{"compound": "tetragonal Sr10MnRu4O20", "space_group": "I4/m", "method": "r²SCAN", "V/N [Å³/atom]": 14}
{"compound": "rock-salt HfN", "lab value": "volume = 11.53 Å³/atom (diffraction)", "method": "r²SCAN", "V/N [Å³/atom]": 12}
{"compound": "tetragonal HfNi2Al5", "space_group": "I4/mmm", "system": "ε_biax = -1.5% in the (001) plane", "method": "r2SCAN+rVV10", "V/N [Å³/atom]": 14}
{"compound": "rhombohedral Mn3Sn2Se2", "space_group": "R-3m", "method": "r²SCAN", "V/N [Å³/atom]": 21}
{"compound": "ScZr2Al", "space_group": "P4/mmm", "method": "PET-OMAD-S (machine-learned potential)", "V/N [Å³/atom]": 21}
{"compound": "triclinic Li2NiNpO6", "space_group": "P1", "method": "r2SCAN+U", "V/N [Å³/atom]": 10}
{"compound": "monoclinic Sr2MgAg3", "space_group": "Cm", "method": "r²SCAN", "V/N [Å³/atom]": 27}
{"compound": "MoSi2-type Ti2Pd", "space_group": "I4/mmm", "system": "uniaxial strain ε = -0.75% along [100]", "lab value": "unstrained Ti2Pd (I4/mmm): volume = 16.00 Å³/atom (diffraction)", "method": "HSE", "V/N [Å³/atom]": 16}
{"compound": "cubic ScRhAgIn", "space_group": "F-43m", "method": "r²SCAN", "V/N [Å³/atom]": 18}
{"compound": "Na2WO4", "space_group": "Fd-3m", "lab value": "volume = 13.59 Å³/atom (298 K, diffraction)", "method": "GGA-PBE", "V/N [Å³/atom]": 14}
{"compound": "orthorhombic Sc5BiSe4", "space_group": "Immm", "system": "ε_biax = -0.5% in the (001) plane", "method": "r²SCAN", "V/N [Å³/atom]": 22}
{"compound": "triclinic C6H4F8N2O6", "space_group": "P-1", "system": "uniaxial strain ε = -1.5% along [100]", "lab value": "unstrained C6H4F8N2O6 (P-1): volume = 11.69 Å³/atom (293 K, diffraction)", "method": "r2SCAN+rVV10", "V/N [Å³/atom]": 10}